Y2ThC3 (space group P-3m1); DFT-r2SCAN (remark: the magnetic order is undecided); maximum atomic magnetic moment μ_max 0.47 μ_B; magnetization 0.20 T; magnitude of the spin polarization at the Fermi level 66 %; energy gain of the FM state over the most stable alternative spin configuration 3 meV per magnetic atom
CrVO3 (space group #161); DFT-r2SCAN (remark: the magnetic order is undecided); maximum atomic magnetic moment μ_max 2.31 μ_B; magnetization 0.24 T; magnitude of the spin polarization at the Fermi level 100 %; energy gain of the FM state over the most stable alternative spin configuration -57 meV per magnetic atom
K4LiMnFe4O10 (space group #122); r2SCAN+U; maximum atomic magnetic moment μ_max 3.71 μ_B; magnetization 0.00 T; energy gain of the FM state over the most stable alternative spin configuration -229 meV per magnetic atom
Ca3CdCr8O16 (space group #25); r2SCAN+U; maximum atomic magnetic moment μ_max 2.41 μ_B; magnetization 0.00 T; energy gain of the FM state over the most stable alternative spin configuration -38 meV per magnetic atom
Cs2NaCeF6 (space group #164); r2SCAN+U (remark: the magnetic order is undecided); maximum atomic magnetic moment μ_max 0.93 μ_B; magnetization 0.06 T; energy gain of the FM state over the most stable alternative spin configuration 0.0 meV per magnetic atom
LiV2Br2Cl4 (space group #34); DFT-r2SCAN; maximum atomic magnetic moment μ_max 2.21 μ_B; magnetization 0.30 T; magnitude of the spin polarization at the Fermi level 100 %; energy gain of the FM state over the most stable alternative spin configuration 15 meV per magnetic atom
TlNiPO4 (space group #33); r2SCAN+U; maximum atomic magnetic moment μ_max 1.69 μ_B; magnetization 0.00 T; energy gain of the FM state over the most stable alternative spin configuration -5 meV per magnetic atom
Na3Ni2CoO6 (space group C2/m); r2SCAN+U (remark: the magnetic order is undecided); maximum atomic magnetic moment μ_max 1.45 μ_B; magnetization 0.00 T; energy gain of the FM state over the most stable alternative spin configuration -14 meV per magnetic atom
Li4CoN2 (space group #25); DFT-r2SCAN; maximum atomic magnetic moment μ_max 1.96 μ_B; magnetization 0.00 T; energy gain of the FM state over the most stable alternative spin configuration -353 meV per magnetic atom
MnCrNbO6 (space group #149); r2SCAN+rVV10; maximum atomic magnetic moment μ_max 2.49 μ_B; magnetization 0.00 T; energy gain of the FM state over the most stable alternative spin configuration -7 meV per magnetic atom
Y2Co15Cu2 (space group #5); DFT-r2SCAN; maximum atomic magnetic moment μ_max 1.94 μ_B; magnetization 1.21 T; magnitude of the spin polarization at the Fermi level 59 %; energy gain of the FM state over the most stable alternative spin configuration 92 meV per magnetic atom
LiMnFeO3 (space group #21); r2SCAN+U; maximum atomic magnetic moment μ_max 3.97 μ_B; magnetization 0.00 T; energy gain of the FM state over the most stable alternative spin configuration -247 meV per magnetic atom
Sc2Fe12P7 (space group #6); DFT-r2SCAN; maximum atomic magnetic moment μ_max 2.82 μ_B; magnetization 0.36 T; magnitude of the spin polarization at the Fermi level 7 %; energy gain of the FM state over the most stable alternative spin configuration -48 meV per magnetic atom
KNi2TeSe (space group #123); DFT-r2SCAN (remark: the magnetic order is undecided); maximum atomic magnetic moment μ_max 0.81 μ_B; magnetization 0.20 T; magnitude of the spin polarization at the Fermi level 36 %; energy gain of the FM state over the most stable alternative spin configuration 2 meV per magnetic atom
Pb3FeAs8O24 (space group #10); r2SCAN+U+rVV10 (remark: the magnetic order is undecided); maximum atomic magnetic moment μ_max 3.63 μ_B; magnetization 0.11 T; energy gain of the FM state over the most stable alternative spin configuration 0.0 meV per magnetic atom
K8Pb (space group #139); DFT-r2SCAN; maximum atomic magnetic moment μ_max 0.52 μ_B; magnetization 0.04 T; magnitude of the spin polarization at the Fermi level 40 %; energy gain of the FM state over the most stable alternative spin configuration 84 meV per magnetic atom
Ruddlesden–Popper Sr3Co2O5Cl2; r2SCAN+rVV10; maximum atomic magnetic moment μ_max 2.63 μ_B; magnetization 0.00 T
K2NiF4-type Ba2RuO4 (space group #139); DFT-r2SCAN (remark: the magnetic order is undecided); maximum atomic magnetic moment μ_max 1.14 μ_B; magnetization 0.22 T; magnitude of the spin polarization at the Fermi level 92 %; energy gain of the FM state over the most stable alternative spin configuration 2 meV per magnetic atom
FeReF7 (space group Cm); r2SCAN+U; maximum atomic magnetic moment μ_max 3.81 μ_B; magnetization 0.19 T; energy gain of the FM state over the most stable alternative spin configuration 39.9 meV per magnetic atom
CoV2Cl6 (space group Pnn2); r2SCAN+U+rVV10; maximum atomic magnetic moment μ_max 2.67 μ_B; magnetization 0.00 T; energy gain of the FM state over the most stable alternative spin configuration -97 meV per magnetic atom
RbCuCr2O8 (space group #12); DFT-r2SCAN (remark: the magnetic order is undecided); maximum atomic magnetic moment μ_max 1.01 μ_B; magnetization 0.13 T; energy gain of the FM state over the most stable alternative spin configuration 0.0 meV per magnetic atom
NaFeO2 (space group Pna21); DFT-HSE06; maximum atomic magnetic moment μ_max 3.74 μ_B; magnetization 0.00 T; energy gain of the FM state over the most stable alternative spin configuration -282 meV per magnetic atom; vs experimental value: ordered moment = 4.2 μB (β, for Fe, 290 K); NaFeO2 (R-3m): saturation moment per atom = 1.25 μB (in a saturating field, pulsed-field magnetization to 25 T)
EuIrC2 (space group #38); DFT-r2SCAN (remark: the magnetic order is undecided); maximum atomic magnetic moment μ_max 6.59 μ_B; magnetization 0.00 T; magnitude of the spin polarization at the Fermi level 0.0 %; energy gain of the FM state over the most stable alternative spin configuration -1 meV per magnetic atom
Sr2ZnReO6 (space group #87); DFT-PBE; maximum atomic magnetic moment μ_max 0.44 μ_B; magnetization 0.09 T; magnitude of the spin polarization at the Fermi level 100 %; energy gain of the FM state over the most stable alternative spin configuration 26 meV per magnetic atom